When KF (potassium fluoride) (space group Pm-3m, #221) is calculated with HSE06 hybrid DFT, the computed smallest direct band-gap energy Eg,dir is 8.94 eV and the bandgap calculated with spin–orbit coupling (SOC) is 8.91 eV. As measured, KF (Fm-3m) has a band gap of 10.8 eV. As measured, KF (rocksalt, Fm-3m) has a band gap of 10.7 eV.

When AmS2I2 (space group P-1) is calculated with HSE06 hybrid DFT, the computed smallest direct band-gap energy Eg,dir is 0.78 eV.

When HgH2SCl2 (space group Cmc2_1, #36) is calculated with HSE06 hybrid DFT, the computed smallest direct band-gap energy Eg,dir is 3.82 eV, the bandgap calculated with spin–orbit coupling (SOC) is 3.57 eV and the computed minimum direct band gap with spin-orbit coupling is 3.78 eV.

When BiTeI (bismuth telluroiodide) (space group P6_3mc, #186) is calculated with r2SCAN+rVV10, the computed smallest direct band-gap energy Eg,dir is 1.52 eV and the bandgap calculated with spin–orbit coupling (SOC) is 0.35 eV. Experimentally, BiTeI (P-3m1) has a band gap of 0.38 eV. Experimentally, BiTeI (trigonal polar layered, P3m1) has a band gap of 0.36 eV (optical spectroscopy).

We ran HSE06 hybrid DFT on MgLi2SiTe3Se (space group Pc, #7) and found that its computed smallest direct band-gap energy Eg,dir is 2.54 eV and its bandgap calculated with spin–orbit coupling (SOC) is 2.44 eV.

When NdGaO3 (neodymium gallate) (space group R-3c, #167) is calculated with HSE06 hybrid DFT (remark: 4f levels left out), the computed smallest direct band-gap energy Eg,dir is 5.78 eV and the bandgap calculated with spin–orbit coupling (SOC) is 5.71 eV. In the lab, NdGaO3 (Pnma) shows a smallest direct gap of 6.29 eV (generalized ellipsometry) and a band gap of 3.8 eV (single crystal).

When ZnCo2O4 (zinc cobaltite) (space group Fd-3m, #227) is calculated with r2SCANh, the computed smallest direct band-gap energy Eg,dir is 3.20 eV. As measured, ZnCo2O4 (Fd-3m) has an optical gap of 2.26 eV (film, optical transmission).

When C12H15ClN2OS (space group P-1, #2) is calculated with HSE06 hybrid DFT, the computed smallest direct band-gap energy Eg,dir is 4.91 eV and the bandgap calculated with spin–orbit coupling (SOC) is 4.91 eV.

We ran HSE06 hybrid DFT on C9H8CuN4O3 (space group P-1, #2) and found that its computed smallest direct band-gap energy Eg,dir is 3.40 eV.

We ran HSE06 hybrid DFT on C17H14BFN2O2 (space group P21) and found that its computed smallest direct band-gap energy Eg,dir is 2.72 eV and its bandgap calculated with spin–orbit coupling (SOC) is 2.62 eV.

When Rb2Er2PaS6 (space group C2/m) is calculated with HSE06 hybrid DFT (remark: 4f levels left out), the computed smallest direct band-gap energy Eg,dir is 2.00 eV.

When ZnCa2AsN (space group P2_1/m, #11) is calculated with HSE06 hybrid DFT, the computed smallest direct band-gap energy Eg,dir is 1.72 eV.